With r2SCAN+rVV10, we obtain for Br4 Li1 Sr1 Tl1 (space group P21/m) a V/N of 30.6 Å^3/atom.
With PBE0, we obtain for titanium monoboride (space group Pnma) a V/N of 10.4 Å^3/atom. As measured, it has a volume of 10.67 Å³/atom (diffraction).
Calculations on Cd1 Mg2 O3 (space group P-3m1) with HSE yield a V/N of 10.5 Å^3/atom.
With r2SCAN+D3(BJ)-ATM, we obtain for C14H10P2 (space group P21/c) a V/N of 11.2 Å^3/atom.
Calculations on As1 La6 P3 Se2 (space group C2) (+2.4% biaxial strain in the (100) plane) with GGA-PBEsol yield a V/N of 27.8 Å^3/atom.
With GGA-PBEsol, we obtain for Ge2 Nb1 Ti2 (space group P4/mbm) a V/N of 15.8 Å^3/atom.
Calculations on B2 La3 (space group P21/m) with r²SCAN yield a V/N of 24.7 Å^3/atom.
With GGA-PBEsol, we obtain for Ag1 Al5 (space group P-3m1) a V/N of 16.2 Å^3/atom.
Calculations on Au2 Bi1 Ge2 Sb1 (space group Pm) with HSEsol (remark: doubtful: it relaxed to a cell whose proportions differ from the given one's by over 8%) yield a V/N of 22.0 Å^3/atom.
Calculations on Cu2HgSnS2Se2 (space group P1) (at 4 GPa) with r²SCAN yield a V/N of 21.7 Å^3/atom.
With r2SCAN+rVV10, we obtain for Cs1 In2 Te4 (space group P-1) a V/N of 40.9 Å^3/atom.
Calculations on Os13 Si3 Zr8 (space group P-3m1) with r²SCAN yield a V/N of 16.4 Å^3/atom.
With r2SCAN+rVV10, we obtain for Ag2 Co1 O4 Si1 (space group I-42m) a V/N of 12.7 Å^3/atom.
Calculations on Co4 Ge1 Pt4 Si3 (space group Pm) with GGA-PBEsol yield a V/N of 12.6 Å^3/atom.
With r²SCAN, we obtain for As7 He1 Sc7 (space group R3) (no spin) a V/N of 19.7 Å^3/atom.
Calculations on Ac6 P5 Rb1 Te2 (space group R-3m) with HSE yield a V/N of 34.1 Å^3/atom.